Simulation summary

| Formula | Symmetry | Case | Method | Remark | Result | observed |
|---|---|---|---|---|---|---|
| Pb2LaF7 | R-3m | - | HSE06 | - | calculated band gap 5.77 eV | - |
| zinc-blende beryllium selenide | - | - | PET-OMAD-S (machine-learned potential) | - | shear modulus (Hill average) 51.24 GPa; Young's modulus (Hill average) 125.4 GPa; elastic constant C11 124.1 GPa; elastic constant C12 51.63 GPa; elastic constant C44 64.61 GPa; Poisson's ratio (Hill average) 0.224 | - |
| TiNb₂Mo | F-43m | - | PBEsol with the coupling to phonons | - | Sommerfeld coefficient γ 32.26 mJ/(mol K²) | - |
| ScGaAl₂N₄ | P-42m | (001) in-plane biaxial strain of +2.4% | PBEsol | without LO-TO splitting | top optical phonon 687 cm-1 | - |
| LiSr₂NiH₆ | Fm-3m | - | r2SCAN | - | energy of formation -0.51 eV/atom | - |
| caesium hexafluorogermanate | Fm-3m | - | PBEsol | - | lowest optical phonon at the zone centre (negative if imaginary) 59.17 cm⁻¹ | - |
| InCrBr3 | C2/c | - | r2SCAN+rVV10 | - | spin polarisation of a current along its best direction 0.0 %; largest altermagnetic splitting 0.00 eV; mean altermagnetic splitting 0.000 eV; lead of the best altermagnetic order over the best other -0.2 meV per magnetic atom | - |
| Cs₂Sn₂S₅ | R3 | - | r2SCAN+rVV10 | - | density 3.43 g/cm³; cohesive energy 3.55 eV/atom | - |
| AlB2-type scandium diboride | P6/mmm | - | r2SCAN | - | volume 10.1 Å³/atom | volume 10.08 Å³/atom (diffraction) |
| SrAgBi₂O₆ | Cmmm | - | r2SCAN | - | share of sunlight that a flat surface absorbs 75 %; transmittance of daylight through a film 200 nm thick 11 % | - |
| MnBi | P4/mmm | - | r2SCAN | - | volume 23.2 Å³/atom | MnBi (P63/mmc): volume 24.50 Å³/atom (diffraction) |
| Th₄Ir₄Pd₃Pt | Pmmm | - | r2SCAN | - | volume 20.2 Å³/atom | - |
| CoAlO₃ | R3c | - | r2SCAN | - | net moment 0.00 μB/atom | - |
| InNb₂NCl₂ | P-3m1 | - | PBEsol | - | volume 19.5 Å³/atom | - |
| La3Rh2Cu2Zn4 | Immm | - | r2SCAN | - | density 7.85 g/cm³; energy above competing phases 52 meV/atom; cohesive energy 3.77 eV/atom; states at Fermi level 0.52 per eV per atom | - |
| LaPCl | P2₁/c | - | r2SCAN+rVV10 | - | density 4.40 g/cm³; cohesive energy 5.06 eV/atom | - |
| neptunium disilicide | I4₁/amd | - | PBEsol | - | energy of formation -0.22 eV/atom | - |
| cadmium metaarsenate | P-31m | +2.25% axial strain in the [0001] direction | HSE06@PBE | - | calculated band gap 3.86 eV | - |
| PtSSe | P21/m | sheet, 2 layers | PBE+D3(BJ) | - | cleavage energy 0.63 J/m2 | - |
| ScSCl | Pmmn | - | r2SCAN+D4 | - | lowest optical vibration at Γ 104 cm⁻¹; highest vibration at Γ, with the longitudinal shift 429 cm⁻¹ | - |
| LuNi2Ge2 | I4/mmm | - | r2SCAN | - | density 9.43 g/cm³; energy above competing phases -27 meV/atom; cohesive energy 4.93 eV/atom; states at Fermi level 0.59 per eV per atom | - |
| NiMnO₃ | P2₁2₁2₁ | - | r2SCAN+rVV10 | - | calculated band gap 0.66 eV | NiMnO3 (rhombohedral, R-3): band gap 2.2 eV (nanostructure, UV-visible absorption) |
| InAlPAs | R3m | +4.5% shear strain between [1-100] and [0001] | MACE-MPA-0 (machine-learned potential) | - | lowest optical phonon at the zone centre (negative if imaginary) 77.72 cm⁻¹ | - |
| CsNa2 | I4/mcm | - | r2SCAN | - | volume 63.1 Å³/atom | - |